DFT results

formula & symmetry & method & mean linear expansion coefficient α at room temperature [×10⁻⁶ K⁻¹] & Gruneisen gamma at room temperature & heat capacity at room temperature under constant pressure [J/(mol K)] & entropy at 298.15 K [J/(mol K)] & observed \\
\hline
orthorhombic AlVO$_{4}$ (aluminum vanadium oxide) & Cmcm & r2SCAN & 4.929 & 0.667 & 101.28 & 81.30 & - \\
MgCdSe2 & Cm & r2SCAN & 4.169 & 0.449 & 94.20 & 150.96 & - \\
orthorhombic GaN (gallium nitride) & Cmc2$_{1}$ & r2SCAN & 3.470 & 0.804 & 35.14 & 32.06 & GaN (P63mc): standard entropy 36.5 J/(mol K) (powder, 298 K, heat-capacity calorimetry); GaN (hexagonal, P63mc): linear thermal expansion coefficient 5.59 10⁻⁶/K (used for in-plane mismatch); GaN (wurtzite, P63mc): heat capacity 35.3 J/(mol K) (300 K) \\
ScTiAl6 & Fm-3m & PET-OMAD-S (machine-learned potential) & 15.55 & 1.873 & 182.32 & 188.64 & - \\